Calculated properties

1. NaLaTl2I6 [R3]: PET-OMat-S (machine-learned potential) formation energy -1.27 eV/atom
2. Cd3 S3 Se1 Zn1 [Pm]: DFT-PBEsol formation energy -0.65 eV/atom
3. Al6 Mg1 O10 [Cm]: DFT-r2SCAN formation energy -3.25 eV/atom
4. At2 Cl2 Cs2 Sn1 [I4/mmm]: SCAN formation energy -1.56 eV/atom
5. Ag1 Ba1 O2 [P4/mmm]: DFT-HSE06 (remark: doubtful: it includes the strain energy of another functional's geometry) formation energy -1.35 eV/atom
6. Cd1 Hg2 Se1 Te3 Zn1 [Pmm2]: MACE-MPA-0 (machine-learned potential) formation energy -0.34 eV/atom
7. RhGe [Pnma]: DFT-r2SCAN formation energy -0.56 eV/atom; vs observed: formation enthalpy -113.8 kJ/mol (direct synthesis calorimetry)
8. S1 Si1 Sr3 [Pm-3m]: DFT-HSE06 formation energy -0.83 eV/atom
9. Ge1 Te4 Zn2 [I-42m]: DFT-HSE06 formation energy -0.37 eV/atom
10. Ag2 La2 O5 [C2/m]: mBEEF (remark: doubtful: it includes the strain energy of another functional's geometry) formation energy -2.17 eV/atom
11. Al3 Cu2 Ga1 O8 [R-3m]: DFT-PBEsol formation energy -2.10 eV/atom
12. As2 Ca2 S1 Sr2 [I4/mmm]: DFT-HSE06 formation energy -1.43 eV/atom
13. Be2 Cd1 Se3 [Cc]: DFT-r2SCAN formation energy -0.84 eV/atom
14. K4 Se4 Sn1 [Pnma]: r2SCAN+rVV10 formation energy -1.21 eV/atom
15. Cu2 Ni1 Ti1 [P4/nmm]: DFT-PBEsol formation energy -0.20 eV/atom
16. C9H14BrN [P21]: r2SCAN+rVV10 formation energy -0.17 eV/atom
17. B2 ZrCo [Pm-3m]: DFT-r2SCAN formation energy -0.32 eV/atom; vs observed: formation enthalpy -71.6 kJ/mol (298 K, direct synthesis calorimetry)
18. Hf1 S8 Sn2 Zr1 [I-4m2]: MACE-MPA-0 (machine-learned potential) formation energy -0.76 eV/atom
19. Ca1 O6 Si2 V1 [C2/c]: r2SCAN+U+rVV10 formation energy -3.07 eV/atom
20. Y2In [Pnma]: DFT-r2SCAN formation energy -0.49 eV/atom
21. Ti4CO2 [P-3m1]: r2SCAN+rVV10 formation energy -2.01 eV/atom
22. Cu1 Ge1 [P63/mmc]: MS2 formation energy 0.03 eV/atom
23. Cd12 Gd3 La1 [P-6m2]: PET-OMat-S (machine-learned potential) formation energy -0.30 eV/atom
24. Br1 K1 O6 Pd1 [P312]: DFT-r2SCAN formation energy -0.26 eV/atom
25. Cr3 Li2 Mn1 O8 [C2/m]: r2SCAN+U formation energy -2.25 eV/atom
26. Li2 Se6 U1 Y2 [C2/m]: r2SCAN+rVV10 formation energy -1.81 eV/atom
27. Ac2 Ru1 [Pnma]: DFT-r2SCAN formation energy -0.21 eV/atom
28. Pd5 Sr1 [P6/mmm]: r2SCAN+rVV10 formation energy -0.36 eV/atom
29. F4 Fe1 Li2 [Cmmm]: r2SCAN+U formation energy -2.69 eV/atom
30. Sc2NiRh [P4/mmm]: DFT-r2SCAN formation energy -0.76 eV/atom
31. Ge1 O7 Sb2 [C2/c]: DFT-r2SCAN formation energy -1.51 eV/atom
32. Ag2 S1 Se1 Tl2 [P21/m], 2/2 superlattice: DFT-PBEsol formation energy -0.19 eV/atom